r2SCAN+rVV10 gives the francium protactinium chloride Fr2PaCl6 [P-3m1] a V/N of 33.2 Å^3/atom. r2SCAN+rVV10 predicts that Ba2Rh2GeSi [P4mm] has a ηQ(Ge) of 0.00 and a ηQ(Si) of 0.00. r2SCAN+rVV10 shifted to the HSE06 gap predicts that the cesium thallium magnesium bromide Cs3TlMg2Br8 [P-3m1] has an index of refraction at 589 nm for light polarized perpendicular to the c-axis of 1.75 and an index of refraction along c at a wavelength of 589 nm of 1.80. r2SCAN+U+rVV10 gives the rubidium tungsten chloride RbWCl6 [C2/c] an enthalpy of formation of -1.35 eV per atom. r2SCAN gives the niobium nickel germanide NbNiGe2 [P4/nmm] a Vzz(Nb) of -3.75 ×10²¹ V/m², a ηQ(Nb) of 0.00, an absolute value of eQV_zz/h at the niobium nucleus of 29.0 MHz, a maximum niobium nuclear quadrupole resonance (NQR) frequency of 4.83 MHz, a Vzz(Ni) of 1.79 ×10²¹ V/m² and a ηQ(Ni) of 0.00. r2SCAN+rVV10 predicts that ordered SrSe0.5S0.5 [P4/nmm] has a pressure coefficient of the band gap dE_g/dP of -45.1 meV/GPa, a calculated V(dE_g/dV) of 2.26 eV, a calculated derivative of the smallest direct gap with respect to ln V of 2.26 eV and a bulk modulus −V(∂P/∂V) of 50.1 GPa. PBEsol gives Ba4SeS2Te [Pmmm] (+1% uniaxial strain along [001]) a V/N of 35.4 Å^3/atom. r2SCAN predicts that TiPd2Zn intermetallic [Pmmn] has a real part of the relative permittivity at 633 nm of -0.11 and an imaginary dielectric function ε2(633 nm) of 23. r2SCAN+rVV10 gives Fm-3m PbSe(110) on Ia-3 Dy2O3(110) an interfacial work of separation of 0.79 J/m^2, a shortest distance across the interface of 2.25 Å and an interfacial dipole shift of 1.15 eV. HSE06 gives NaVO3 [Cc] a calculated direct band gap of 3.44 eV. Measurements on NaVO3 (C2/c) find a band gap of 3.1 eV (powder, 295 K, diffuse reflectance). r2SCAN predicts that the barium vanadium selenide BaV6Se8 [R-3] has an enthalpy of formation of -1.11 eV per atom. r2SCAN+rVV10 predicts that La4CuP4O [C2/m] has a V/N of 23.3 Å^3/atom. r2SCAN predicts that Mn3Al4 intermetallic [Immm] has an enthalpy of formation of -0.18 eV per atom. HSE06 gives the point defect P_i in B2AsP [P-4m2] an acceptor ionization energy (0/-) of 0.89 eV and a (0/-) charge transition level below the CBM of 0.91 eV. r2SCAN shifted to the HSE06 gap gives the magnesium cadmium plutonium oxide Mg2CdPuO6 [R3] a n∞ of 2.11, a high-frequency dielectric constant of 4.47, an index of refraction at 589 nm of 2.21, a zero-frequency electronic birefringence Δn(0) of 0.039, a refractive-index anisotropy at 589 nm of 0.050 and a threshold energy for direct absorption of 1 per micrometer of 2.60 eV. RPBE gives a (001)-oriented surface of FePd intermetallic [C2/m] (slab: large) a DFT-RPBE adsorption energy E_ads of O of 0.75 eV. r2SCAN predicts that Y5NiRu4 intermetallic [P4/mmm] has a ρλ along the worst axis of 13.1 ×10⁻¹⁶ Ω m². LDA predicts that the palladium silicide Pd6Si [P4/mmm] (with the lattice vectors of Au6Si) has a DOS within ~0.2 eV of EF of 0.771 states/eV per atom. r2SCAN+rVV10 gives a (10-11)-oriented surface of rhombohedral Bi [R-3m] (Bi-terminated, with Bi beneath) a vacuum work function of 4.36 eV. In experiments on Bi (rhombohedral, R-3m), the work function is 4.34 eV. r2SCAN gives Ni2PtAu intermetallic [Pmmm] an ε2^inter(0.5 eV) of 92, an ε2^inter(0.75 eV) of 57, an ε2^inter(1 eV) of 45, an ε2^inter(1.25 eV) of 35, an ε2^inter(1.5 eV) of 30 and an ε2^inter(2 eV) of 19. r2SCAN gives Np(PO4)F [P2_1/c] a mean onsite force constant of the neptunium atoms of 331 N/m, a mean onsite force constant of the phosphorus atoms of 978 N/m, a mean onsite force constant of the oxygen atoms of 328 N/m and a mean onsite force constant of the fluorine atoms of 84 N/m. r2SCAN predicts that the zirconium carbide Zr32C31 [Pm-3m] has an elastic shear modulus of 169 GPa, an elastic modulus (E) of 404 GPa, a Poisson's ratio (μ) of 0.20, a ρ_calc of 6.53 g/cm³, a bulk modulus −V(∂P/∂V) of 224 GPa and a universal anisotropy index A^U of 0.01. r2SCAN+SOC gives a (100)-oriented surface of La2Sc2Sb2P [I4/mmm] (7.2 Å thick) a vacuum work function of 3.24 eV. r2SCAN+rVV10 with HSE06 band edges gives the point defect Cl_O in PrOBr [P4/nmm] (under the most favorable growth conditions for the defect) (remark: further charges may be stable) an E_form at the VBM (q = +1) of -2.59 eV and an E_form at the VBM (q = 0) of 2.49 eV.